AgIn6Ga2 (C2/m) by DFT (r2SCAN) → density 7.20 g/cm³
amorphous Si0.46Al0.38Sc0.16O1.195N0.357 by a learned potential → density 2.890 g/cm³, number density 81.508 atoms/nm³, mean coordination of the cations 4.387
TiIrSi (P-62m) by DFT (r2SCAN) → density 10.29 g/cm³, mean distance to the nearest neighbour 2.490 Å, lattice constant a 6.274 Å, lattice constant c 3.810 Å, mean distance from the Ir site to its 12 nearest neighbours 2.733 Å
Li3Al5Te8 (P1) by r2SCAN+rVV10 → density 4.13 g/cm³, energy above competing phases 92 meV/atom, cohesive energy 3.36 eV/atom
AgInS2 (R-3m) by DFT (r2SCAN) → density 5.97 g/cm³, energy above competing phases 44 meV/atom, cohesive energy 3.33 eV/atom [experimental value: AgInS2 (chalcopyrite, I-42d): density = 5 g/cm³ (low-temperature form)]
La2Dy2Mg2InAl (P-4m2) by DFT (r2SCAN) → density 5.94 g/cm³, states at Fermi level 0.667 per eV per atom
CuHfSnO5 (Cc) by r2SCAN+rVV10 → density 7.68 g/cm³, energy above competing phases 177 meV/atom, cohesive energy 5.77 eV/atom
IrGe (Pnma) by DFT (r2SCAN) → density 14.03 g/cm³, mean distance to the nearest neighbour 2.483 Å, lattice constant a 5.575 Å, lattice constant b 3.573 Å, lattice constant c 6.293 Å, mean distance from Ge to its 10 nearest neighbours 2.822 Å [experimental value: a = 5.611, b = 3.49, c = 6.281 Å (diffraction, on the paper's own axes)]
Fe57Co25B18 glass by DFT (r2SCAN) (remark: a learned potential made the glass) → density 7.674 g/cm³, mean coordination 12.4, mean bond length 2.464 Å, formation energy 0.0188 eV/atom
Ti3Ge (Pm-3n) by DFT (r2SCAN) → density 5.619 g/cm³, mean distance to the nearest neighbour 2.593 Å, lattice constant a 5.037 Å, mean distance from the Ge site to its 12 nearest neighbours 2.816 Å
CaMgO2 (R-3m) by DFT (r2SCAN) → density 3.48 g/cm³, energy above competing phases 93 meV/atom, cohesive energy 5.37 eV/atom
amorphous La0.71Zr0.29O0.983N0.442 by r2SCAN+rVV10 (remark: a learned potential made the glass) → density 5.988 g/cm³, Young's modulus 76.472 GPa, mean coordination of the cations 5.850, mean bond length 2.383 Å, formation energy -2.966 eV/atom